compound; symmetry; case; theory; cell volume per atom [Å³/atom]; experimental value
monoclinic MnFeP4; P2/m; -; DFT (PBE); 13.0; -
ReB2-type OsB2; -; -; r²SCAN+rVV10; 9.0; OsB2 (Pmmn): volume 9.18 Å³/atom (diffraction)
orthorhombic Cs5SiP3; Pnma; -; r²SCAN+rVV10; 35.8; volume 36.51 Å³/atom (diffraction)
Cs2ZrCl6; Fm-3m; -; HSE06+D3; 30.3; volume 31.50 Å³/atom (diffraction)
cubic Mo2Cu3Ga8; I-43d; -; r2SCAN meta-GGA; 16.2; -
defect chalcopyrite CdGa2S4; -; -; DFT (PBEsol); 22.1; volume 22.37 Å³/atom (diffraction)
hexagonal Mo2SiP; P-6m2; -; DFT-LDA; 14.1; -
cubic ordered Rb0.5K0.5Br; Fm-3m; -; r²SCAN+rVV10; 32.2; -
trigonal BaMg2Bi2; P-3m1; -; AM05; 33.8; volume 33.63 Å³/atom (diffraction)
trigonal Ba2Nb3O9; P-3m1; -; r2SCAN meta-GGA; 14.1; -
LiH2SI; Pmma; -; r²SCAN+D4; 19.7; -
monoclinic LuOAt; P21/m; -; r²SCAN+D4; 28.1; -
hexagonal Gd2In; P63/mmc; -; r2SCAN meta-GGA; 28.9; volume 28.57 Å³/atom (diffraction)
Ca2Sc3Ge2Si2; P21/c; -; DFT (PBE); 21.6; -
orthorhombic AcTe2S; Cmcm; -; optB86b-vdW; 30.1; -
In(SH)S; Pmn21; -; r2SCAN meta-GGA; 18.4; -
tetragonal KCuSiAs2; I-4m2; -; r²SCAN+rVV10; 21.2; -
tetragonal LuZnBiO; P4/nmm; -; HSE06 hybrid DFT; 19.9; -
spinel Mg2SiO4; -; +1.6% biaxial strain in the (001) plane; PET-MAD-S 1.6 (machine-learned potential); 9.6; unstrained Mg2SiO4 (Fd-3m): volume 9.36 Å³/atom (diffraction)
orthorhombic SrLaCoO4; Cmcm; -; r²SCAN+U; 12.7; -
trigonal ordered In0.5Al0.5N; P3m1; -1.2% biaxial strain in the (10-10) plane; DFT (PBE); 13.2; -
LaO2; Fm-3m; -; DFT (PBE); 16.0; -
hexagonal SrHF; P-62m; -; optB86b-vdW; 15.0; -
monoclinic Pr2Ta2O7Cl2; C2/m; -; r2SCAN meta-GGA; 14.9; -